| formula | space group | method | remark | incompressibility [GPa] | measured |
|---|---|---|---|---|---|
| rhombohedral Ba6Ga5O | R-3c, rhombohedral | r²SCAN | - | 32 | - |
| GaPO2S2 | C2 | r²SCAN | - | 32 | - |
| NiNb2O6 | Cmmm | SevenNet-0 (machine-learned potential) | not the ground state | 168 | - |
| andradite garnet Ca3Fe2Si3O12 | - | r2SCANh | - | 159 | bulk modulus = 159 GPa (garnet, 300 K, natural sample, K' fixed at 4, high-pressure compression) |
| hexagonal Ni2Cu3In | P6/mmm, hexagonal | r²SCAN | - | 149 | - |
| tetragonal Ag2InBS4 | I-4, tetragonal | GGA-PBEsol | - | 79 | - |
| hexagonal Y3RhPtIn3Ge | P-6, hexagonal | r²SCAN | - | 99 | - |
| tetragonal Cu3S2 | P-42_1m, tetragonal | r²SCAN | - | 101 | - |
| LaNi4Bi12 | Im-3 | r2SCAN+rVV10 | - | 72 | - |
| triclinic C12H10BrCuN6 | P-1, triclinic | r2SCAN+rVV10 | - | 18 | - |
| monoclinic VWSb4 | Cm, monoclinic | GGA-PBEsol | - | 114 | - |
| orthorhombic TiTaGaAl | Pmmm, orthorhombic | GGA-PBEsol | - | 149 | - |
| orthorhombic ordered Hf0.5Zr0.5Au | Pmmm, orthorhombic | HISS | - | 140 | - |
| orthorhombic RuSeS | Pmn2_1, orthorhombic | r²SCAN | - | 154 | - |
| cubic AuBe2 | Fd-3m, cubic | r2SCAN+rVV10 | - | 164 | - |
| hexagonal Sc2Co3Ir | P6_3/mmc, hexagonal | r²SCAN | - | 159 | - |
| orthorhombic TaNbPt | Fmmm, orthorhombic | GGA-PBEsol | - | 241 | - |
| Zr3N4 | Pnma | r2SCAN+D4 | - | 209 | Zr3N4 (I-43d): bulk modulus = 213 GPa (equation of state) |
| cubic CaLaZn2 | Fm-3m, cubic | r²SCAN | - | 45 | - |
| rhombohedral BaC2O2N2 (barium cyanate) | R-3c, rhombohedral | r²SCAN | - | 50 | - |
| Dy(NO3)3 | P21/c | r2SCAN+rVV10 | - | 28 | - |
| InMo6Se8 Chevrel phase | - | r²SCAN | - | 38 | - |
| cubic MoMn4Zn | F-43m, cubic | r²SCAN | - | 123 | - |
| hexagonal Sr2LaAg6 | P6/mmm, hexagonal | SevenNet-0 (machine-learned potential) | - | 49 | - |